We ran r²SCAN on the (100) surface plane of Co-Pd-Ni compound Co3PdNi3 [I4mm, #107] (thickness t = 3.8 Å) and found that its vacuum work function is 4.30 eV. In the lab, OsSb2 (Pnnm) shows a = 5.941, b = 6.687, c = 3.211 Å (diffraction, on the paper's own axes). We ran SCAN on marcasite-type OsSb2 and found that its cell parameter a is 5.925 Å, its b is 6.682 Å and its c is 3.233 Å.